When VPt in P4/mmm is calculated with DFT (r2SCAN), the lowest zone-center optical phonon frequency (negative if imaginary) is 171.6 1/cm.

When NpSc₃Cs₃S₈ in R3̄m is calculated with r²SCAN+rVV10, the largest spin magnetic moment in an atom-centered sphere is 2.91 μB.

When HfTiAu in P4/nmm is calculated with DFT (r2SCAN), the electric field gradient asymmetry η at the hafnium nucleus is 0.01, the Ti-site V_zz is 3.33 ×10²¹ V/m² and the electric field gradient asymmetry η at the titanium nucleus is 0.01.

When Ba2CuIn3 in Cm is calculated with DFT (r2SCAN), the incompressibility K is 30.6 GPa.

We ran DFT (r2SCAN) on Al₅Cu₅Sr₂ in Pmmm and found that its interband part of Im ε(ω) at a photon energy of 3 eV is 11 and its interband part of Im ε(ω) at a photon energy of 5 eV is 6.5.

We ran DFT (r2SCAN) on InHfH in P6̄m2 and found that its Hf-site V_zz is 27.3 ×10²¹ V/m², its electric field gradient asymmetry η at the hafnium nucleus is 0.00, its Hf quadrupolar coupling magnitude is 2226 MHz, its Hf NQR frequency ν_NQR (highest line) is 477 MHz, its In-site V_zz is -23.1 ×10²¹ V/m² and its electric field gradient asymmetry η at the indium nucleus is 0.00.

When In₄AtBr₃ in Cmmm is calculated with r²SCAN+rVV10, the heat of formation is -0.6 eV atom⁻¹.

We ran r²SCAN and r²SCAN+rVV10 on Cu(NH3)2Br in C2/c and found that its clamped-ion dielectric permittivity ε(∞) is 3.25, its ε_ionic is 2.61, its optical index n is 1.80, its linear birefringence is 0.221, its normal-incidence reflectivity from ε_∞ is 0.082 and its electronic contribution to the polarizability is 11.1 Å³ per formula unit.

When SnAlPd₅ in P4/mmm is calculated with DFT (r2SCAN), the minimum palladium–aluminum bond distance d_min is 2.50 Å, the shortest Pd–Pd bond length is 2.82 Å and the minimum palladium–tin bond distance d_min is 2.82 Å.

When AgCe₂Li₃Se₆ in C2/m is calculated with DFT (r2SCAN), the minimum lithium–selenium bond distance d_min is 2.77 Å, the minimum cerium–selenium bond distance d_min is 2.84 Å and the minimum silver–selenium bond distance d_min is 2.91 Å.

When Ni₂O₃ in R3̄ (double counting: following, bands: r2scan, kelvin: 600, wavelength: 633) is calculated with r²SCAN+DMFT at 600 K with no U on the anions, paramagnetic, at long wavelengths, the n(ω→0) from DMFT is 4.69.

We ran DFT (r2SCAN) on GaCo₅ in P6̄2m and found that its magnetic moment per atom is 1.4 Bohr magnetons per atom.

We ran DFT (r2SCAN) on RuNa₂Cl₆ in P2₁/c and found that its electron effective mass is 32.00 m₀.

We ran DFT (r2SCAN) on Pd₅La in P6/mmm and found that its unscreened Drude plasma energy is 4.00 eV, its lowest bare plasma energy over all polarisations is 3.73 eV, its lowest-energy plasmon is 7.76 eV, its plasmonic quality factor −ε_1/ε_2 at 633 nm is 0.10, its solar absorptivity of the opaque material is 40 % and its luminous transmittance T_lum for a 10 nm thin film is 21 %.

When Ce₂LaK₃Se₆ in C2/m is calculated with r²SCAN+rVV10, the magnetic moment per atom is 0.0 Bohr magnetons per atom.

When TaCs₂SCl₅ in I4mm is calculated with DFT (PBEsol), the ε(0) is 7.

We ran PBE+U on lawrencite (FeCl₂) (remark: in its own antiferromagnetic order) and found that its magnetic moment per atom is 0.0 Bohr magnetons per atom. Experimentally, it has a saturation moment per atom of 1.467 μB (single crystal, in a saturating field, 4.2 K, saturation magnetisation above the metamagnetic transition).

We ran r²SCAN+rVV10 on Pm-3m Pd3Sn(100) on P6/mmm TaB2(10-12) and found that its work of separation per unit area is 4.22 J/m2, its shortest nearest-neighbor distance across the interface is 2.14 Å and its V_CPD is 0.93 eV.

We ran DFT (r2SCAN) on Al₂GaPd₄La in R3̄m and found that its perceptual lightness L* is 81, its a* value is 7, its b* coordinate in CIELAB colour space is 16 and its chroma C* is 18.

When TaIrIn₇O₈ in F4̄3m is calculated with DFT (r2SCAN), the incompressibility K is 114 GPa.

We ran DFT (PBEsol) on Cs2LiAgBr2Cl2 in Pmm2 and found that its B_0 is 18 GPa.

We ran DFT (r2SCAN) on PtPd₂La₂ in Immm and found that its Pd quadrupolar coupling magnitude is 294 MHz and its Pd NQR frequency ν_NQR (highest line) is 87.8 MHz.

We ran SCAN+rVV10 on Mn2Au5 in C2/m (spins ferromagnetic) and found that its V/N is 16 Å3/atom. Experiment gives Mn2Au5 (C2/m) a volume of 16.67 Å³/atom (diffraction).

We ran r²SCAN shifted to the HSE06 gap on SnGd₂S₅ in Pbam and found that its calculated onset–gap separation (E_onset − E_gap) is 0.38 eV, its direct-transition absorption onset at α = 10 × 10⁴ cm⁻¹ is 2.41 eV, its 589 nm absorption coefficient due to k-conserving transitions is 3.5 per μm and its maximum theoretical PV efficiency for a 0.5-micrometer-thick absorber (direct absorption only) is 20.7 %.

We ran r²SCAN+rVV10 on SnPd₃Te in Pmmn and found that its energy width ΔE of the hyperbolic window is 0.00 eV and its mean ε2 over 800–2500 nm (interband only, no Drude term) is 40.

When a Co_Y center in VYO₄ in Cmcm (in the growth that favours it most) is calculated with r²SCAN with HSE06 band edges, the formation energy with the Fermi level at midgap is 1.15 eV.

When ordered ZnIn₀.₅Ga₁.₅ in C2/m is calculated with DFT (r2SCAN), the shortest Zn–Zn bond length is 2.47 Å, the minimum zinc–gallium bond distance d_min is 2.56 Å and the minimum indium–gallium bond distance d_min is 2.72 Å.

We ran DFT (r2SCAN) on Mg₃SrSiN₄ in I4₁/a and found that its Si 3p PDOS per atom integrated over occupied states is 1.1, its centre of gravity of the occupied Si 3p states with respect to the top of the valence band is -3.73 eV, its N 2p PDOS per atom integrated over occupied states is 4.9 and its centre of gravity of the occupied N 2p states with respect to the top of the valence band is -2.04 eV.

When electrons as charge carriers in AgLaSeS in R3̄m is calculated with HSE06 with spin–orbit coupling, the peak thermoelectric power factor per relaxation time at 300 K for a thermopower magnitude of 100 μV/K or more is 2.6 ×10¹⁰ W/(m K² s) and the peak thermoelectric power factor per relaxation time at 600 K for a thermopower magnitude of 100 μV/K or more is 11 ×10¹⁰ W/(m K² s).

We ran DFT (LDA) on TiCo₂Si₂ in I4/mmm and found that its V/N is 12 Å3/atom.

When AuBaP in I4̄m2 is calculated with DFT (PBEsol), the V/N is 25 Å3/atom.

We ran r²SCAN+rVV10 on YCa₂Se₃ in Immm and found that its heat of formation is -2.2 eV atom⁻¹.